DFT results

1. TlCeCr2O8 (space group C2/m, monoclinic): r2SCAN+U convex hull distance ΔE_hull 67 meV per atom, ρ_calc 4.37 g/cm³
2. CsNi3S4 (space group P6/mmm, hexagonal): r2SCAN meta-GGA volume per atom 23.4 Å³/atom
3. Mg2PdO4 (space group Cmmm, orthorhombic), at 600 K: r2SCAN meta-GGA size of cubic forces relative to harmonic forces in per cent for classical thermal motion 20, percentage of the inverse lifetime of heat-carrying phonons due to four-phonon collisions 11, percentage of κ_lat carried by phonon coherences 4
4. Ba4TeSe3 (space group Pmmm, orthorhombic), at 600 K: r2SCAN+rVV10 upper cut-off frequency enclosing 50% of the integrated spectral thermal conductivity κ(ω) for 100 nm grains 51 cm-1, upper cut-off frequency enclosing 90% of the integrated spectral thermal conductivity κ(ω) for 100 nm grains 88 cm-1
5. KLiSrBr4 (space group P2_1/m, monoclinic): r2SCAN+rVV10 convex hull distance ΔE_hull 39 meV per atom, E_coh 3.56 eV/atom, ρ_calc 3.52 g/cm³
6. Hf2Pt2Au (space group P4/mbm): r2SCAN meta-GGA DOS at the Fermi level (SOC included) 0.50 per eV per atom
7. RbDyS2 (space group R-3m, rhombohedral), substitutional P impurity at the S site: r2SCAN+rVV10 with HSE06 band edges (remark: 4f levels left out) (0/1−) defect level above the top of the valence band 1.30 eV, (0/1−) defect level below the bottom of the conduction band 1.89 eV
8. MgCd7S4Se4 (space group P1, triclinic), neutral interstitial Mg, 32-atom cell: HSE06 hybrid DFT computed largest energy gap near the Fermi level 1.200 eV, computed energy gap between occupied and unoccupied states 0.572 eV
9. LiTa3O8 (space group C2/c), interstitial O: r2SCAN with HSE06 band edges (3+/2+) defect level above the top of the valence band 0.82 eV, (3+/2+) defect level below the bottom of the conduction band 4.12 eV, (2+/1+) defect level above the top of the valence band 1.14 eV, (2+/1+) defect level below the bottom of the conduction band 3.80 eV, (1+/0) defect level above the top of the valence band 1.76 eV, (1+/0) defect level below the bottom of the conduction band 3.18 eV
10. LiPF6 (space group R-3, rhombohedral), hole carriers: HSE06 + spin-orbit coupling (remark: The holes are so heavy that they may hop rather than move in bands, which the calculation assumes) Seebeck coefficient at 900 K and a carrier concentration of 1e+18 cm⁻³ 956 μV K⁻¹, Seebeck coefficient at 900 K and a carrier concentration of 1e+19 cm⁻³ 758 μV K⁻¹, Seebeck coefficient at 900 K and a carrier concentration of 1e+20 cm⁻³ 560 μV K⁻¹, Seebeck coefficient at 900 K and a carrier concentration of 1e+21 cm⁻³ 360 μV K⁻¹
11. BaZnO2 (space group P3_121, trigonal): GW (G0W0@r2SCAN) computed smallest direct gap 4.40 eV, VBM quasiparticle weight Z 0.76, quasiparticle weight at the conduction band minimum 0.83, computed energy gap including spin-orbit interaction 4.37 eV, computed lowest direct energy gap with spin–orbit effects 4.40 eV
12. KSnH (space group P2_1/m, monoclinic): GGA-PBEsol formation energy -0.22 eV/atom
13. Rb2HoYO4 (space group P-3m1, trigonal): r2SCAN meta-GGA NN Ho–O separation 2.30 Å, NN Y–O separation 2.31 Å, NN Rb–O separation 2.91 Å
14. (100)-oriented Ni8Ir surface (space group I4/mmm, tetragonal), terminated by 3 Ni over Ni2Ir: r2SCAN meta-GGA tensile surface stress τ averaged over in-plane directions 1.6 N/m
15. Mo4SSe3Te4 (space group P1, triclinic), neutral Se antisite on the Te site (site 1 of 4), 24-atom cell, from the pure elements: rev-vdW-DF2 (remark: doubtful: it includes the strain energy of another functional's geometry) formation energy -0.71 eV
16. Sc6MnNi (space group Pnma, orthorhombic): r2SCAN meta-GGA ρ_calc 3.75 g/cm³, ΔE vs. competing phases 31 meV per atom, E_coh 4.13 eV/atom, DOS(EF) 0.96 per eV per atom
17. PbCl4 (space group I-42m, tetragonal), at 3 GPa: r2SCAN+D3(BJ) frequency of the lowest Γ-point optical mode (negative values denote imaginary frequencies) 65.94 cm-1
18. CaGd2Te4 (space group P2/m): r2SCAN meta-GGA K0 34 GPa
19. ScZr2Sn (space group P4/mmm, tetragonal): r2SCAN meta-GGA Néel transition temperature 56 K, mean-field estimate of the ordering temperature 61 K, Curie–Weiss temperature 3.3 K, width of the magnon spectrum 90 meV
20. SnSe (space group I4/mmm, tetragonal): rev-vdW-DF2 (remark: doubtful) 589 nm refractive index 4.809; vs experiment: SnSe (Pnma): refractive index 3.595 (long-wavelength limit, n infinity)
21. CaCr2P2 (space group I4/mmm, tetragonal): r2SCAN meta-GGA maximum local spin magnetic moment μ_spin within a sphere 2.65 μB
22. SrBe3O4 (space group P-62c), Ga on Be's site, site 4f at 1/3 2/3 0.57, in the growth that favours it most: r2SCAN with HSE06 band edges formation energy E_f of the defect with charge +1 for a Fermi level at the top of the valence band -1.93 eV, formation energy E_f of the defect with charge 0 for a Fermi level at the top of the valence band 2.70 eV, formation energy E_f of the defect with charge -1 for a Fermi level at the top of the valence band 6.88 eV, formation energy E_f of the defect with charge -2 for a Fermi level at the top of the valence band 12.64 eV, formation energy E_f of the defect with charge -3 for a Fermi level at the top of the valence band 19.15 eV
23. Mg4SnB2 (space group P-3m1): r2SCAN meta-GGA computed band-gap energy 0.00 eV
24. I4/mmm Hf3Te2(001) on R-3m Bi(01-12): r2SCAN+rVV10 ideal work of separation 0.391 J/m2, d_min (film–substrate) 3.60 Å, Φ(film) − Φ(substrate) -0.0371 eV
25. cubic EuTiO3: r2SCAN meta-GGA absorption cross section per particle volume (C_abs/V) for a small sphere immersed in water, 400 to 700 nm 2.8 μm²/μm³, absorption cross section per particle volume (C_abs/V) for a small sphere immersed in water, 700 to 1350 nm 12 μm²/μm³
26. ZrAuZn11 (space group C2/m): r2SCAN meta-GGA Zn–Zn nearest-neighbor distance 2.50 Å, NN Au–Zn separation 2.59 Å, NN Zr–Zn separation 3.06 Å
27. a-Hf2Si2N2O5, substitutional Sn impurity at the Si site, mean over sites: HSE06 hybrid DFT (remark: this method missed its lab check in oxides; a learned potential made the glass; often inside a band) vertical defect level above Ev, charge state -1 to -2 3.89 eV, E_CBM − ε_vert(-1→-2) 0.49 eV
28. Fe4Nb2O9 (space group Cc, monoclinic): r2SCAN+U shear elastic modulus 47.2 GPa, Young's modulus E 129 GPa, Poisson coefficient 0.37, ρ_calc 5.44 g/cm³, K 164 GPa, universal anisotropy factor AU 0.29; vs experiment: Fe4Nb2O9 (trigonal, corundum-derived, P-3c1): bulk modulus 155 GPa (powder, 300 K, high-pressure XRD equation of state)
29. ZrTiPt6 (space group P63/mmc): r2SCAN meta-GGA mean Bader charge on zirconium atoms 1.95 e, mean Bader charge on titanium atoms 1.71 e, mean Bader charge on platinum atoms -0.61 e
30. La2Al3Sn (space group Pmm2, orthorhombic): r2SCAN meta-GGA ρλ product 24.5 10⁻¹⁶ Ω m², ρ0λ along the optimal transport axis 20.7 10⁻¹⁶ Ω m², resistivity–mean free path product along the least favorable axis 31.7 10⁻¹⁶ Ω m², current spin polarisation (positive for majority spin) 0.00 %
31. Ag5Au2 (space group C2/m, monoclinic): EAM (force field) volume per atom 17.0 Å³/atom
32. SrCo2(AsO4)2 (space group R-3, rhombohedral): r2SCAN+U electric field gradient Vzz at Sr 2.86 ×10²¹ V/m², EFG asymmetry (Sr) 0.00, modulus of the strontium nuclear quadrupole coupling e²Qq/h 21.1 MHz, max. NQR freq. (Sr) 3.51 MHz, electric field gradient Vzz at Co 10.5 ×10²¹ V/m², EFG asymmetry (Co) 0.00